Task: estimate the hybrid DFT (HSE06) result for cassiterite (tin(IV) oxide) (under biaxial strain of +1.5% in the (100) plane).
Answer: lattice constant c 3.236 Å, crystallographic density Dx 6.868 g cm⁻³, average nearest-neighbor distance 2.059 Å, smallest first-neighbour distance of oxygen 2.059 Å, distance from oxygen to the furthest atom in its first coordination sphere 2.074 Å and (100) out-of-plane strain -1.890 %
Experiment gives unstrained SnO2 (P42/mnm) a = 4.74, c = 3.187 Å (powder, room-temperature XRD) and a density of 6.95 g/cm³ (298 K).

Q: What does DFT (r2SCAN) give for tetragonal BaFe2PAs [I4mm] (+1.5% strain applied along the [100] axis)?
A: The lattice constant c is 12.48 Å, the crystallographic density Dx is 6.305 g cm⁻³, the average nearest-neighbor distance is 2.443 Å, the smallest first-neighbour distance of arsenic is 2.298 Å, the distance from arsenic to the furthest atom in its first coordination sphere is 2.312 Å and the average Poisson strain is -0.456 %.

Q: What does hybrid DFT (HSE06) give for cristobalite-type germanium(IV) oxide [P41212] (+1% strain applied along the [100] axis)?
A: The lattice constant c is 7.202 Å, the crystallographic density Dx is 3.679 g cm⁻³, the average nearest-neighbor distance is 1.736 Å, the smallest first-neighbour distance of germanium is 1.735 Å, the distance from germanium to the furthest atom in its first coordination sphere is 1.738 Å and the average Poisson strain is -0.095 %.
As measured, unstrained GeO2 (amorphous) has a density of 3.64 g/cm³. As measured, unstrained GeO2 (α-cristobalite type, P41212) has a = 4.99, c = 7.06 Å.

Q: What does DFT (r2SCAN) give for tetragonal Ca3MgCu2 [P4/mmm] (under biaxial strain of +1% in the (100) plane)?
A: The lattice constant c is 12.00 Å, the crystallographic density Dx is 2.961 g cm⁻³, the average nearest-neighbor distance is 3.140 Å, the smallest first-neighbour distance of calcium is 3.054 Å and the distance from calcium to the furthest atom in its first coordination sphere is 3.093 Å.

Task: estimate the hybrid DFT (HSE06) result for tetragonal MgAg2SnSe4 [I-42m] (under biaxial strain of +1% in the (100) plane).
Answer: lattice constant c 12.60 Å, crystallographic density Dx 5.042 g cm⁻³, average nearest-neighbor distance 2.590 Å, smallest first-neighbour distance of magnesium 2.611 Å, distance from magnesium to the furthest atom in its first coordination sphere 2.611 Å and (100) out-of-plane strain -1.462 %